Computed values

PO2 in P21/m; r²SCAN+rVV10; formation energy -1.92 eV per atom
lithium silver gallium selenide LiAgGa₂Se₄ in I4̄; r²SCAN; formation energy -0.80 eV per atom
cubic AlK₃F₆; r²SCAN+rVV10; formation energy -3.47 eV per atom; vs experiment: AlK3F6 (I41/a): formation enthalpy = -3.45 eV/atom (298 K, thermochemical tables)
Pa₂PI₂ in P3̄m1; r²SCAN+rVV10; formation energy -1.17 eV per atom
nickel palladium fluoride Ni₂PdF₈ in C2/m; r²SCAN+U; formation energy -1.87 eV per atom
V₃CSe₃ in P2₁/m; r²SCAN; formation energy -0.76 eV per atom
GaGeAsS in P6̄m2; vdW-DF3-opt2; formation energy -0.33 eV per atom
NbCu₃TeSe₃ in R3m; r²SCAN; formation energy -0.55 eV per atom
lead tin selenide Pb₅SnSe₆ in P3̄m1; HSE; formation energy -0.57 eV per atom
cubic KCdF3 in Pm-3m; GGA-PBEsol; formation energy -2.40 eV per atom
Rb₆TeO₆ in R3̄; r²SCAN; formation energy -1.44 eV per atom
cadmium zinc beryllium sulfide CdZnBe₃S₅ in P1; r²SCAN+rVV10; formation energy -1.06 eV per atom
Sc-Al compound ScAl₂ in P6₃/mmc; r²SCAN; formation energy -0.52 eV per atom; vs experiment: ScAl2 (Fd-3m): formation enthalpy = -141.6 kJ/mol, or -0.4892 eV/atom (reaction calorimetry)
barium magnesium titanium selenide BaMgTiSe₄ in P4/nbm; DFT-LDA (remark: doubtful: it includes the strain energy of another functional's geometry); formation energy -1.35 eV per atom
Mn₃GeB in Pm3̄m; r²SCAN; formation energy -0.08 eV per atom
Ta-Pd compound Ta₅Pd₂ in I4/mmm; r²SCAN; formation energy -0.23 eV per atom
CdPb₂SSe₂ in I4mm; r²SCAN; formation energy -0.65 eV per atom
OsAl in Pm-3m; r²SCAN; formation energy -0.44 eV per atom; vs experiment: formation enthalpy = -77 kJ/mol (powder, direct synthesis calorimetry)
silver cadmium gallium sulfide AgCd₂GaS₄ in Pmn2₁; DFT-LDA; formation energy -0.58 eV per atom
lanthanum aluminum germanide La₃Al₄Ge₄ in C2/m; r²SCAN; formation energy -0.59 eV per atom
nickel germanide Ni₄Ge in P1̄; HSE (remark: doubtful: it includes the strain energy of another functional's geometry); formation energy -0.08 eV per atom
Co-Rh-Ga compound Co₃Rh₂Ga₈ in Cmmm; r²SCAN; formation energy -0.31 eV per atom
sodium lead nickel oxide Na₂PbNiO₄ in I2₁2₁2₁; r²SCAN+U; formation energy -1.46 eV per atom
PtKO₆I in P312; GGA-PBEsol; formation energy -0.87 eV per atom